First-principles data

At the r²SCAN level, fcc Ca shows a DOS near EF (about ±0.2 eV) of 1.163 states/eV per atom, an average electron speed at the Fermi level of 4.496 10⁵ m/s, a direction-averaged ωp of 4.621 eV and a directionally averaged resistivity–mean free path product of 12.78 10⁻¹⁶ Ω m².

Experimentally, LiPN2 (I-42d) has a volume of 9.31 Å³/atom (diffraction). According to r²SCAN, chalcopyrite-type LiPN2 has a volume per atom of 9.2 Å³/atom.